{"formula": "TlIn3Br4", "sg": "Amm2", "xc": "DD-RSH-CAM with spin-orbit coupling", "computed band-gap energy [eV]": 1.82}
{"formula": "ZrO2", "case": "(100) film, about 9 Å thick, with Hf for the outermost Zr", "xc": "DFT (PBE)", "computed band-gap energy [eV]": 3.15}
{"formula": "Pd₂Ir₃PaTh₂", "sg": "No. 63", "xc": "DFT (PBE)", "computed band-gap energy [eV]": 0.00}
{"formula": "MgPb5", "sg": "R-3c", "xc": "r2SCAN meta-GGA", "computed band-gap energy [eV]": 0.00}
{"formula": "fcc gold", "xc": "LDA (VWN)", "computed band-gap energy [eV]": 0.00, "measured": "band gap 0 eV (a metal, no gap)"}
{"formula": "CoAgCl₃", "sg": "No. 155", "xc": "HSE06 hybrid DFT", "computed band-gap energy [eV]": 3.12}
{"formula": "SnKAs", "sg": "No. 186", "xc": "DD-RSH-CAM with spin-orbit coupling", "computed band-gap energy [eV]": 1.03, "measured": "optical gap 0.65 eV (from a Tauc plot for an indirect gap, at an unstated temperature, by diffuse reflectance)"}
{"formula": "ZrCs₂SeCl₄", "sg": "No. 99", "xc": "HSE06 hybrid DFT", "computed band-gap energy [eV]": 3.09}
{"formula": "BeZnGeS₄", "sg": "No. 82", "xc": "HSE06 hybrid DFT", "computed band-gap energy [eV]": 3.55}
{"formula": "SnScLuI₂", "sg": "No. 10", "xc": "HSE06 hybrid DFT", "computed band-gap energy [eV]": 0.19}
{"formula": "Na4SnO4", "sg": "P-43m", "xc": "r2SCAN meta-GGA", "computed band-gap energy [eV]": 2.45}
{"formula": "BiLiCs₂F₆", "sg": "No. 225", "xc": "HSE06 hybrid DFT", "computed band-gap energy [eV]": 6.29}
{"formula": "TiGeSi", "sg": "No. 43", "xc": "SCAN", "computed band-gap energy [eV]": 0.00}
{"formula": "Cr₂CsCl₃F₃", "sg": "No. 2", "xc": "r2SCAN+U+rVV10", "computed band-gap energy [eV]": 0.00}
{"formula": "TiBeBC", "sg": "P-3m1", "xc": "r2SCAN+rVV10", "computed band-gap energy [eV]": 0.00}
{"formula": "titanium disulfide", "sg": "No. 72", "xc": "HSE06 hybrid DFT", "computed band-gap energy [eV]": 1.88, "measured": "TiS2 (C6, P-3m1): optical gap 0.7 eV (298 K, Ti1+xS2, x near 0)"}
{"formula": "PdLi₂O₂", "sg": "No. 71", "case": "uniaxial [010] strain of -2.25%, laterally clamped", "xc": "DFT (PBE)", "computed band-gap energy [eV]": 1.03}
{"formula": "cotunnite-type stannous chloride", "sg": "No. 62", "xc": "HSE06 hybrid DFT", "computed band-gap energy [eV]": 3.91, "measured": "band gap 3.9 eV (300 K, diffuse reflectance)"}
{"formula": "TlRb₃As₂", "sg": "No. 72", "xc": "r2SCAN+rVV10", "computed band-gap energy [eV]": 0.55}
{"formula": "Bi₂SnFr₄Te", "sg": "No. 8", "xc": "HSE06 hybrid DFT", "computed band-gap energy [eV]": 0.83}
{"formula": "CdNa₂Se₂", "sg": "No. 115", "xc": "HSE06 hybrid DFT", "computed band-gap energy [eV]": 1.87}
{"formula": "MgSrSe₂", "sg": "No. 166", "xc": "HSE06 hybrid DFT", "computed band-gap energy [eV]": 3.20}
{"formula": "ThLi₂Te₃", "sg": "No. 148", "xc": "HSE06 hybrid DFT", "computed band-gap energy [eV]": 1.99}
{"formula": "WZrN", "sg": "No. 156", "case": "using the ZrWC cell parameters", "xc": "DFT (PBEsol)", "computed band-gap energy [eV]": 0.00}
{"formula": "antifluorite lithium sulfide", "xc": "DFT-LDA", "computed band-gap energy [eV]": 3.23}
{"formula": "Ge4SbTe5", "sg": "I4/m", "xc": "r2SCAN+D4", "computed band-gap energy [eV]": 0.00}
{"formula": "RuAsP", "sg": "No. 31", "xc": "QSGW", "computed band-gap energy [eV]": 0.94, "measured": "RuAsP (phase not stated): band gap 0.8 eV"}
{"formula": "rock-salt barium selenide", "case": "at a pressure of 3 GPa", "xc": "GW (G0W0 from PBE)", "computed band-gap energy [eV]": 2.92, "measured": "BaSe (Fm-3m) at ambient pressure: band gap 3.58 eV"}
{"formula": "InAlPAs", "sg": "Pmm2", "xc": "r2SCAN+D4", "computed band-gap energy [eV]": 1.48}
{"formula": "PbLi₄Sb₂", "sg": "No. 166", "xc": "HSE06 with spin-orbit coupling", "computed band-gap energy [eV]": 0.69}
{"formula": "InTi₂Ge", "sg": "No. 194", "xc": "r2SCAN meta-GGA", "computed band-gap energy [eV]": 0.00}
{"formula": "zinc-blende ZnSe", "case": "biaxially strained by -1% in the (001) plane", "xc": "PBE0@PBE", "computed band-gap energy [eV]": 3.14, "measured": "unstrained ZnSe (F-43m): band gap 2.7 eV (bulk)"}